Zn3Se2S (Cc) by r²SCAN+rVV10 → atomic volume 21.4 Å^3/atom
Zr4NiPd3P4 (Fmm2) by rev-vdW-DF2 → atomic volume 18.7 Å^3/atom
Cs2Rb2TeSe (C2/c), Imma-ordered by MACE-MPA-0+D3(BJ) (machine-learned potential) → atomic volume 49.1 Å^3/atom
Sr7Os4O19 (C2/m) by r2SCAN → atomic volume 13.0 Å^3/atom
NbRh (Cmmm) by PBEsol → atomic volume 15.4 Å^3/atom [experimental value: NbRh (P4/mmm): volume 15.38 Å³/atom (diffraction)]
Ti2Cu3 (I4/mmm), (001) in-plane biaxial strain of -1% by PBEsol → atomic volume 13.3 Å^3/atom [experimental value: unstrained Ti2Cu3 (I4/mmm): volume 13.77 Å³/atom (diffraction)]
MnCu2 (Pnma) by PBEsol → atomic volume 11.8 Å^3/atom
Mg14NiAlO16 (P4/mmm) by r²SCAN+U → atomic volume 9.3 Å^3/atom